Calculated properties

HSE06 run on ZnVO5As (space group Pnma, No. 62) finished: theoretical band-gap energy = 3.11 eV
HSE06+D3 run on Ne (space group Im-3m, No. 229), at p = 1.5 GPa finished: theoretical band-gap energy = 15.02 eV [expt.: Ne (Fm-3m) at ambient pressure: band gap = 21.69 eV (experimental value quoted from Haensel et al.)]
PBEsol run on chalcopyrite MgGeP2, under +0.75% shear between [100] and [001] finished: theoretical band-gap energy = 1.29 eV [expt.: unstrained MgGeP2 (sphalerite, F-43m): band gap = 2.0 eV]
HSE06 run on ReThCsN4 (space group P21/m, No. 11) finished: theoretical band-gap energy = 3.37 eV
r2SCAN+U run on PuK3Cs2O6 (space group C2/m, No. 12) finished: theoretical band-gap energy = 2.42 eV
HSE06 run on SnAu3Ag (space group C2/c, No. 15), (110) facet, film thickness 9.1 Å finished: theoretical band-gap energy = 0.00 eV
GFN1-xTB (tight binding) run on GeSi7 (space group P-4m2, No. 115), ε_biax = +4.5% in the (001) plane, all other strains zero finished: theoretical band-gap energy = 0.36 eV
TPSSh run on GaInAs2O8 (space group P-1, No. 2) finished: theoretical band-gap energy = 2.03 eV
r2SCANh run on YbI2 (space group Pnnm, No. 58), under +5.4% shear between [001] and [100] (remark: 4f levels left out) finished: theoretical band-gap energy = 4.70 eV
WC run on Ga3In3As2Sb4 (space group C222, No. 21), 1:1 superlattice finished: theoretical band-gap energy = 0.00 eV
HSE06 run on γ′-AlNi3 (space group Pm-3m, No. 221), (001)-plane biaxial strain: -2% finished: theoretical band-gap energy = 0.00 eV [expt.: unstrained AlNi3 (Cu3Au type, Pm-3m): band gap = 0 eV (a metal, no gap)]
r²SCAN run on Ti2Zr2C3 (space group C2/m, No. 12) finished: theoretical band-gap energy = 0.00 eV
DD-r2SCANH run on Ca5B3O9F (space group Cm, No. 8), ε_[010] = +1.5%, uniaxial finished: theoretical band-gap energy = 8.06 eV
sX-LDA run on GaBa2O3Cl (space group P4/nmm, No. 129), cell parameters taken from Ba2InO3Cl finished: theoretical band-gap energy = 2.71 eV
HSE06 run on SrNiScSe3 (space group Cmcm) finished: theoretical band-gap energy = 0.91 eV
vdW-DF2 run on RuTiAl (space group I4mm), +2.25% shear strain between [110] and [001] finished: theoretical band-gap energy = 0.00 eV
HSE06 run on Be2ZnS3 (space group Imm2, No. 44) finished: theoretical band-gap energy = 3.97 eV
GW (G0W0@r2SCAN) run on AlTlF4 (space group C2/c, No. 15) finished: theoretical band-gap energy = 7.58 eV
HSE12 run on GaAl3N4 (space group C2/m), -2% biaxial strain in the (001) plane finished: theoretical band-gap energy = 5.04 eV [expt.: Al0.75Ga0.25N (alloy, wurtzite, P63mc): band gap = 5.25 eV (film, 300 K, deep-UV photoluminescence)]
WC run on GaNi2Mo (space group P4/mmm, No. 123), cell parameters taken from MoNi2Al finished: theoretical band-gap energy = 0.00 eV
optB88-vdW run on Nb3Ta3As3Sb2P (space group C2, No. 5) finished: theoretical band-gap energy = 0.00 eV
HSE06 run on Ca4MgTe5 (space group R-3m) finished: theoretical band-gap energy = 2.31 eV
HSE06 run on RhInRb2O4 (space group P-3m1, No. 164) finished: theoretical band-gap energy = 3.11 eV
HSE06 run on SnMnCs2Te4 (space group Fddd, No. 70) finished: theoretical band-gap energy = 1.67 eV
HSE06 run on CsNaCeF6 (space group P-31c) finished: theoretical band-gap energy = 5.48 eV
HSE06 run on AgMn3I8 (space group C2/m) finished: theoretical band-gap energy = 0.00 eV
rSCAN run on MgIn2Se2Te2 (space group C2) finished: theoretical band-gap energy = 1.50 eV
HSE06 run on BiDy3Tl4S8 (space group R-3m, No. 166) (remark: 4f levels left out) finished: theoretical band-gap energy = 1.54 eV
r2SCAN+U run on Ni3GeO5 (space group P21/c, No. 14) finished: theoretical band-gap energy = 2.48 eV
HSE06+D3(BJ) run on Pt2TeSeS2 (space group P3m1, No. 156), 1:1 superlattice finished: theoretical band-gap energy = 0.00 eV
SOGGA run on Pt3MnO6 (space group Cmmm, No. 65) (remark: not the ground state) finished: theoretical band-gap energy = 0.00 eV
HSE06 run on Sc2GeS (space group R-3m, No. 166) finished: theoretical band-gap energy = 0.00 eV